DFT results

Within HSE06, monoclinic B₂BeCaO₅ in C2 is found to have a calculated electronic band gap of 7.13 eV.
amorphous W70B17Si13 was studied in r2SCAN (remark: a learned potential made the glass; this method failed its lab check), where its thermal conductivity (electron + phonon) at 100 K equals 1.92 W m-1 K-1, its thermal conductivity (electron + phonon) at 150 K equals 2.71 W m-1 K-1, its thermal conductivity (electron + phonon) at 200 K equals 3.46 W m-1 K-1, its thermal conductivity (electron + phonon) at 250 K equals 4.19 W m-1 K-1, its thermal conductivity (electron + phonon) at 400 K equals 6.36 W m-1 K-1 and its thermal conductivity (electron + phonon) at 500 K equals 7.84 W m-1 K-1.
monoclinic GeSe₃Si in C2/m was studied in r2SCAN+rVV10, where its frequency of the highest phonon mode equals 496 cm⁻¹, its highest LO phonon frequency at Γ equals 495 cm⁻¹, its centroid of the phonon DOS equals 183 cm⁻¹, its TD derived from the average phonon frequency equals 351 K, its largest frequency gap in the phonon band structure equals 87 cm⁻¹ and its phonon zero-point energy EZP equals 34.0 meV per atom.
The (110) surface plane of metacinnabar (mercuric sulfide) was studied in r2SCAN+rVV10 (remark: perhaps lowered by a distortion), where its surface energy γ equals 0.35 J/m².
orthorhombic Ni₂O₄Pd in Cmmm was studied in r2SCAN+U, where its frequency of the highest phonon mode equals 642 cm⁻¹, its highest LO phonon frequency at Γ equals 640 cm⁻¹, its centroid of the phonon DOS equals 364 cm⁻¹, its TD derived from the average phonon frequency equals 699 K, its largest frequency gap in the phonon band structure equals 0 cm⁻¹ and its phonon zero-point energy EZP equals 67.8 meV per atom.
orthorhombic HfP₂ (hafnium diphosphide) in Pnma was studied in r2SCAN, where its mean phonon frequency ⟨ω⟩ for Hf atoms equals 134 cm⁻¹ and its mean phonon frequency ⟨ω⟩ for P atoms equals 286 cm⁻¹.
Within r2SCAN+rVV10, rhombohedral As₃GeLa₈Te₄ in R3̄m is found to have an abs. cross section per particle volume (small sphere in water, 400–700 nm) of 9.8 μm²/μm³ and an abs. cross section per particle volume (small sphere in water, 700–1350 nm) of 12 μm²/μm³.
triclinic C₁₀H₁₀N₄OS in P1̄ was studied in r2SCAN+rVV10, where its average volume per atom equals 9.7 Å³ per atom.
cubic OY₃Zr in Pm3̄m was studied in r2SCAN, where its elastic constant C11 equals 101 GPa, its elastic constant C12 equals 56.5 GPa and its elastic constant C44 equals 59.9 GPa.
CaPdF4 in I4/mcm was studied in r2SCAN, where its average volume per atom equals 13.4 Å³ per atom.
Within PBEsol, tetragonal Ag₃HgTi₄ in I4/mmm is found to have a DOS within ~0.2 eV of EF of 1.191 states/eV per atom, a G_Hill of 42.95 GPa, an isotropic Young's modulus in the Voigt–Reuss–Hill (VRH) scheme of 115.9 GPa, a single-crystal elastic constant C11 of 156.3 GPa, a single-crystal elastic constant C12 of 114.2 GPa and a single-crystal elastic constant C13 of 106.0 GPa.
rhombohedral Ba₂O₁₂Pt₃Ru in R3̄m was studied in r2SCAN, where its m(Ru) equals 0.97 Bohr magnetons.
orthorhombic Se (selenium) in C222₁ was studied in r2SCAN+rVV10, where its convex hull distance ΔE_hull equals 39 meV per atom, its cohesion energy equals 2.66 eV/atom and its density equals 4.49 g/cc. In the lab, Se (P3121) shows a cohesive energy of 54.3 kcal/mol. In the lab, Se (trigonal gray, P3121) shows a density of 4.8088 g/cm³ (X-ray density).
N_O in tetragonal SiO₂ (silicon dioxide) in I4̄2d was studied in r2SCAN with HSE06 band edges, where its donor level (0/+1) above Ev equals 1.28 eV, its donor level (0/+1) below Ec equals 6.42 eV, its acceptor level (-1/0) above Ev equals 4.00 eV and its acceptor level (-1/0) below Ec equals 3.71 eV.
Sr3Ta2O8 in C2/c (at 300 K) was studied in r2SCAN, where its κL along a equals 4.1 W m-1 K-1, its κph ∥ b equals 3.6 W m-1 K-1 and its c-axis phonon thermal conductivity kph equals 4.5 W m-1 K-1.
monoclinic Ca₃Sr₄Zn₂ in C2/m was studied in r2SCAN, where its elastic constant C44 equals 3.8 GPa, its elastic constant C55 equals 6.1 GPa, its elastic constant C66 equals 14.1 GPa, its elastic constant C15 equals -0.1 GPa, its elastic constant C25 equals 0.0 GPa and its elastic constant C35 equals 1.6 GPa.
Within HSE06, rhombohedral Sc(IO₃)₃ (scandium iodate) in R3̄ is found to have a calculated minimum direct band gap of 5.28 eV, a calculated Eg (with SOC) of 5.22 eV and a calculated lowest direct energy gap with spin–orbit effects of 5.22 eV. Measurements on Sc(IO3)3 (P63) find a band gap of 4.52 eV (UV-vis-NIR optical absorption edge).
monoclinic YP₃O₉ (yttrium metaphosphate) in Cc was studied in r2SCAN, where its elastic constant C44 equals 31.1 GPa, its elastic constant C55 equals 25.6 GPa, its elastic constant C66 equals 35.5 GPa, its elastic constant C15 equals -17.7 GPa, its elastic constant C25 equals -2.4 GPa and its elastic constant C35 equals -3.0 GPa.
Within HSE06, monoclinic Ag₃Cd₂CuI₈ in C2 is found to have a mean Ag–neighbor distance (4 nearest neighbors) of 2.859 Å and a mean Cu–neighbor distance (4 nearest neighbors) of 2.658 Å.
Within r2SCAN+rVV10, rhombohedral Cs₂Re₂S₅ in R3̄c is found to have an incompressibility of 27 GPa.
HfZr2Ga in P4/mmm was studied in r2SCAN, where its Hf 5d partial density of states at the Fermi level per eV per Hf atom equals 0.71, its Zr 4d partial density of states at the Fermi level per eV per Zr atom equals 0.79, its Ga 4s partial density of states at the Fermi level per eV per Ga atom equals 0.017 and its Ga 4p partial density of states at the Fermi level per eV per Ga atom equals 0.22.
Within rVV10, V_S[0] (next to 1 Pt and 2 Ti) in monoclinic PtS₂Se₂Ti in Pm (24-atom cell, μi = μi(pure element)) (remark: doubtful: the cells may differ in a second way, such as a distortion that only some of them made, so their differences needn't come from the stated change) is found to have a defect formation enthalpy ΔHf of 1.51 eV.
AlB2-type TaB2 in P6/mmm (+2.4% biaxial strain in the (10-10) plane) was studied in HSE06, where its lowest q = 0 optical phonon frequency ν_opt (minus sign if imaginary) equals 331.7 cm⁻¹.
Within r2SCAN+rVV10, rhombohedral AgRb₃Se₂ in R3̄c is found to have an average Bader volume per Rb atom of 31.7 Å^3, an average Bader volume per Ag atom of 34.9 Å^3 and an average Bader volume per Se atom of 47.5 Å^3.
monoclinic Hg(IO₃)₂ (mercury(II) iodate) in P2₁ was studied in HSE06, where its calculated electronic band gap equals 4.29 eV.
Within HSE06, CaCoP4O12 in C2/c is found to have a calculated minimum direct band gap of 5.02 eV.
Within r2SCAN, tetragonal Ca₂MgNSn in P4/mmm is found to have an EFG tensor eigenvalue Vzz for Ca of -5.46 ×10²¹ V/m², a η of the EFG at Ca of 0.07, a magnitude of the Ca quadrupole coupling constant of 5.39 MHz, a highest Ca NQR frequency of 1.15 MHz, an EFG tensor eigenvalue Vzz for Mg of -5.63 ×10²¹ V/m² and a η of the EFG at Mg of 0.00.
Within r2SCAN, ScInN in P4/nmm is found to have an average volume per atom of 16.9 Å³ per atom.
orthorhombic NiSi₂Yb in Cmcm was studied in r2SCAN, where its elastic constant C44 equals 82.3 GPa, its elastic constant C55 equals 59.1 GPa and its elastic constant C66 equals 67.3 GPa.
Within r2SCAN+U, orthorhombic BaFeO₃ in Cmcm is found to have a Neel temperature of 31 K, a MFA critical temperature Tc of 421 K and a Curie–Weiss temperature of -446 K. Experimentally, BaFeO3 (cubic perovskite, Pm-3m) has a Néel temperature of 111 K (spin-spiral antiferromagnetic order).
Within r2SCAN, cubic Ca₁₂GaNi₆ in Im3̄ is found to have a m(Ni) of 0.26 Bohr magnetons and a m(Ga) of 0.16 Bohr magnetons.
Zr2NbAl in P4/mmm was studied in r2SCAN, where its ħω_p (intraband, unscreened) equals 4.60 eV, its smallest principal Drude plasma energy ħω_p equals 2.94 eV, its energy of the lowest-lying plasmon equals 17.20 eV, its fraction of incident sunlight absorbed by an opaque specimen equals 41 %, its luminous transmittance T_lum for a 10 nm thin film equals 20 % and its hyperbolic bandwidth equals 0.00 eV.